DFT results

| Crystal | Symmetry | Method | Remark | Result | expt. |
|---|---|---|---|---|---|
| NiAs-type CrTe | P63/mmc | r2SCAN+rVV10 | - | largest atomic magnetic moment 3.84 μ_B; saturation magnetisation μ_0M_s 1.00 T; abs(P(E_F)) 100 %; energy by which FM order is favored over the best competing order 83 meV per magnetic atom | ordered moment 2.45 μB (NiAs type, for Cr), saturation magnetisation 0.31 T (hexagonal pyrrhotite structure, 298 K) |
| Ba4Fe4O11 | Amm2 | DFT (r2SCAN) | - | largest atomic magnetic moment 3.61 μ_B; saturation magnetisation μ_0M_s 0.00 T; energy by which FM order is favored over the best competing order -135 meV per magnetic atom | - |
| Cs3Ti4F16 | C2/m | DFT (r2SCAN) | the magnetic order is undecided | largest atomic magnetic moment 0.53 μ_B; saturation magnetisation μ_0M_s 0.08 T; abs(P(E_F)) 100 % | - |
| AmCmO3 | P3m1 | DFT (r2SCAN) | - | largest atomic magnetic moment 6.29 μ_B; saturation magnetisation μ_0M_s 0.00 T; energy by which FM order is favored over the best competing order -14 meV per magnetic atom | - |
| BaEuTe4 | P4/nbm | DFT (PBE) | - | largest atomic magnetic moment 6.81 μ_B; saturation magnetisation μ_0M_s 0.00 T; abs(P(E_F)) 0.0 %; energy by which FM order is favored over the best competing order -1 meV per magnetic atom | - |
| CuCr2Te3I | Ima2 | DFT (r2SCAN) | - | largest atomic magnetic moment 3.21 μ_B; saturation magnetisation μ_0M_s 0.38 T; abs(P(E_F)) 75 %; energy by which FM order is favored over the best competing order 24 meV per magnetic atom | CuCr2Te3I (phase not stated): saturation moment per atom 0.586 μB (4 K, at 10 kOe) |
| Hg2FeF5 | I-4 | DFT (r2SCAN) | - | largest atomic magnetic moment 3.77 μ_B; saturation magnetisation μ_0M_s 0.32 T; energy by which FM order is favored over the best competing order 0.0 meV per magnetic atom | - |
| CoMoTeO6 | P2_12_12 | r2SCAN+rVV10 | - | largest atomic magnetic moment 2.55 μ_B; saturation magnetisation μ_0M_s 0.00 T | ordered moment 3.59 μB (for Co, 2 K, powder neutron diffraction) |
| Cr2V3F12 | P2 | r2SCAN+U | - | largest atomic magnetic moment 2.39 μ_B; saturation magnetisation μ_0M_s 0.00 T; energy by which FM order is favored over the best competing order -51 meV per magnetic atom | - |
| Na4MnCl5 | Cmcm | r2SCAN+U+rVV10 | - | largest atomic magnetic moment 4.67 μ_B; saturation magnetisation μ_0M_s 0.00 T; energy by which FM order is favored over the best competing order -207.7 meV per magnetic atom | - |
| CsLi2W3O9 | P6/mmm | DFT (r2SCAN) | the magnetic order is undecided | largest atomic magnetic moment 0.18 μ_B; saturation magnetisation μ_0M_s 0.00 T; abs(P(E_F)) 0.0 %; energy by which FM order is favored over the best competing order -1 meV per magnetic atom | - |
| CoRhF6 | P-1 | r2SCAN+U | the magnetic order is undecided | largest atomic magnetic moment 2.71 μ_B; saturation magnetisation μ_0M_s 0.48 T; energy by which FM order is favored over the best competing order -0.1 meV per magnetic atom | - |